trigonal Sb4 Si1 Te7 (space group No. 164), +2.4% biaxial strain in the (0001) plane, other dimensions held by rev-vdW-DF2 (remark: doubtful: the gap is so narrow that the bands may be crossed or inverted) => computed Eg (direct) 0.108 eV
monoclinic copper niobium oxide CuNbO3 (space group No. 14), +2% biaxial strain in the (001) plane by HLE16 => computed Eg (direct) 1.075 eV; vs lab value: unstrained CuNbO3 (C2/m): smallest direct gap 2.09 eV (powder, diffuse reflectance)